Simulation summary

Within HSE, CaNiPtO4 in Imma, #74 is found to have a calculated least direct gap of 2.69 eV and a calculated band gap with spin-orbit coupling of 2.69 eV.

Within r2SCAN+rVV10, Si0.16Sb0.12Te0.49S0.23 glass (remark: a learned potential made the glass) is found to have an electronic dielectric constant of 9.67 and a static dielectric constant of 18.5.

Within r2SCAN + spin-orbit coupling, Fe2Ir3Zn in P4/mmm is found to have a magnetic anisotropy constant of -6.98 MJ/m³, a magnetic anisotropy energy of -1.8 meV per magnetic atom and a spin magnetisation of 1.31 T.

LiO in P42/mnm (-1% biaxial strain in the (001) plane) was studied in TASK, where its calculated band gap equals 4.83 eV. In the lab, unstrained LiO (P63/mmc) shows an optical gap of 3.0 eV (powder, 295 K, UV/Vis diffuse reflectance).